[r2SCAN] ordered Pt3Ga0.5Al0.5 [#123]: atomic volume = 14.8 Å3/atom
[r²SCANh] SrSmCoO4 [I4mm]: atomic volume = 12.0 Å3/atom
[r²SCAN+rVV10] TaPd2Se4 [P21/m]: atomic volume = 19.6 Å3/atom
[r2SCAN] PmPdSbO6 [P-31c]: atomic volume = 13.3 Å3/atom
[r2SCAN] AuCa2N [#63]: atomic volume = 19.8 Å3/atom [experimental value: volume = 19.89 Å³/atom (diffraction)]
[r²SCAN+rVV10] SnSiTe2 [Cm]: atomic volume = 28.4 Å3/atom
[r2SCAN] AlCu3O6 [#206]: atomic volume = 9.5 Å3/atom
[BLYP] covellite CuS: atomic volume = 18.5 Å3/atom [experimental value: volume = 17.01 Å³/atom (diffraction)]
[r2SCAN] Hf4CN2 [#1]: atomic volume = 13.5 Å3/atom
[rVV10] ordered Zr0.5Ti0.5Te2 [#10]: atomic volume = 29.7 Å3/atom
[r²SCAN+rVV10] C5H5CuIN3O2 [#14]: atomic volume = 11.4 Å3/atom [experimental value: volume = 12.17 Å³/atom (298 K, diffraction)]
[HSE06] Pb3SnSe2Te2 [#42]: atomic volume = 32.3 Å3/atom
[r2SCAN] CuPd2V [#139]: atomic volume = 13.8 Å3/atom
[PBEsol] TaScO4 [#30]: atomic volume = 11.6 Å3/atom
[r²SCAN+rVV10] Ga0.25In0.75Se [#160], random alloy: atomic volume = 28.2 Å3/atom
[HSE06] ordered Cd0.5Zn0.5Te0.5S0.5 [#160]: atomic volume = 27.2 Å3/atom
[r2SCAN] AgPd12Y3 [#123]: atomic volume = 16.8 Å3/atom
[HSE06] ordered Ga0.25Al0.75P [#156]: atomic volume = 20.5 Å3/atom
[r²SCAN+rVV10] AuLa6Te5 [#12]: atomic volume = 33.2 Å3/atom
[r2SCAN] PdYBaS3 [#63]: atomic volume = 23.5 Å3/atom
[r2SCAN] Mo3K2As4O20 [#15]: atomic volume = 15.0 Å3/atom [experimental value: volume = 14.80 Å³/atom (293 K, diffraction)]
[r²SCAN+rVV10] Nb2LiCl6 [#12]: atomic volume = 20.9 Å3/atom
[LDA] AlAg2 [#59], (001)-plane biaxial strain: -0.5%: atomic volume = 15.6 Å3/atom
[PBEsol] WTa [Cmme]: atomic volume = 16.6 Å3/atom